DFT results

At the GGA-PBEsol level, tetragonal ErFe2Si2 [I4/mmm] (-2% equibiaxial strain in (001)) shows a lattice constant a of 3.810 Å, a lattice constant c of 9.722 Å, a density of 7.885 g/cm³, a mean distance to the nearest neighbour of 2.390 Å, a shortest distance from Fe to its first shell of neighbours of 2.245 Å and a longest distance from Fe to its first shell of neighbours of 2.245 Å. Measurements on unstrained ErFe2Si2 (I4/mmm) find a = 3.882, c = 9.876 Å (293 K, powder diffraction).
At the GGA-PBEsol level, rhombohedral CaZnPH [R-3m] shows a lattice constant a of 3.975 Å, a lattice constant c of 28.17 Å, a density of 3.552 g/cm³ and a mean distance to the nearest neighbour of 2.112 Å.
According to GGA-PBEsol, rhombohedral CsErS2 [R-3m] (+1.2% equibiaxial strain in (0001)) has a lattice constant a of 4.087 Å, a lattice constant c of 23.37 Å, a density of 5.367 g/cm³, a mean distance to the nearest neighbour of 2.915 Å, a shortest distance from Cs to its first shell of neighbours of 3.440 Å and a longest distance from Cs to its first shell of neighbours of 3.440 Å. In the lab, unstrained CsErS2 (R-3m) shows a = 4.039, c = 24.017 Å.
At the vdW-DF3-opt2 level, cubic perovskite KMnF3 [Pm-3m] shows a lattice constant a of 4.180 Å. Measurements on it find a = 4.19 Å (perovskite, cubic or pseudocubic perovskite cell).
According to r²SCAN, rhombohedral TaNb4As5 [R-3m] (under 6 GPa) has a lattice constant a of 3.692 Å, a lattice constant c of 44.53 Å, a density of 8.787 g/cm³, a mean distance to the nearest neighbour of 2.587 Å and a mean distance from the As site to its 6 nearest neighbours of 2.598 Å.
At the r²SCAN level, monoclinic LiAuP2 [C2/m] (remark: doubtful) shows a lattice constant a of 9.215 Å.
At the r²SCAN level, monoclinic Hf2Pt2ZnHg [C2/m] (+1.6% equibiaxial strain in (001)) shows a lattice constant a of 9.071 Å, a lattice constant b of 4.485 Å, a lattice constant c of 5.381 Å, a density of 15.41 g/cm³, a mean distance to the nearest neighbour of 2.721 Å and a shortest distance from Zn to its first shell of neighbours of 2.691 Å.
At the GGA-PBEsol level, L10 iron platinum shows a lattice constant a of 2.686 Å, a lattice constant c of 3.717 Å, a density of 15.54 g/cm³ and a mean distance to the nearest neighbour of 2.657 Å. Experimentally, it has a = 2.722, c = 3.7 Å (diffraction). Experimentally, FePt (tetraferroplatinum, tetragonal, P4/mmm) has a density of 15.16 g/cm³.